First-principles data

Cd1 Cl2 F2 K2 (space group I4/mmm, no. 139) was studied in a symmetry test for polarity (on r²SCAN's structure), where its intrinsic coercive electric field Ec equals 0.0 MV/cm.

Ru1 Se1 Te1 (space group Pmn2₁, no. 31) was studied in r²SCAN+rVV10, where its atomic volume equals 21 Å³ per atom.

In2 Rh1 Sm1 (space group Cmcm, no. 63) was studied in PBE, where its theoretical density equals 8.86 g/cm³, its decomposition energy ΔEd (compound minus competing phases) equals -7 meV/atom and its total density of states (TDOS) at EF equals 0.60 per eV per atom.

Within PBE, Rb1 Rh1 S2 (space group R3̄m, no. 166) is found to have an E_f of -0.7 eV per atom.

Within r²SCAN+U, Mg1 O4 V3 (space group Pmmm, no. 47) is found to have a largest atomic magnetic moment of 2.19 μ_B, a saturation magnetization of 0.00 T and an E(lowest non-FM order) − E(FM) of -282 meV per magnetic atom.

Cr1 F6 Fe1 Li1 (space group Cmmm, no. 65) was studied in r²SCAN+U, where its theoretical density equals 3.76 g/cm³.

Mo1 O3 (space group Cc, no. 9) was studied in r2SCAN, where its atomic volume equals 14 Å³ per atom. Measurements on Mo1 O3 (Pnma) find a volume of 12.69 Å³/atom (diffraction).

BaMo(BO3)2 (space group P-1) was studied in r²SCAN+U, where its magnetic moment per atom equals 0.0 μB per atom.

Within PBE, In2 Ti1 (space group P4/mmm, no. 123) is found to have a magnetic moment per atom of 0.2 μB per atom.

Within r2SCAN, N2 Na1 P1 (space group R3̄m, no. 166) is found to have a rigidity modulus of 130.9 GPa and a Young's modulus of 315 GPa.

Within PBEsol, cubic BAs (space group F-43m) (+2% biaxial strain in the (001) plane) is found to have a Poisson's ratio (Hill) of 0.131, a polycrystalline P-wave velocity of 7.533 km s⁻¹, an isotropic aggregate VS of 4.908 km s⁻¹ and a Debye temperature ΘD from the average sound velocity of 663.8 K. In experiments on unstrained BAs (cubic, F-43m), the Poisson's ratio is 0.22. In experiments on unstrained BAs (zincblende, F-43m), the Debye temperature is 800 K.

Within rev-vdW-DF2, Al1 B1 N2 (space group Cm, no. 8) (ε_biax = -0.5% in the (001) plane) is found to have a maximum first-shell Al–neighbour separation r_max of 1.907 Å and a lattice strain perpendicular to the (001) planes of 0.147 %.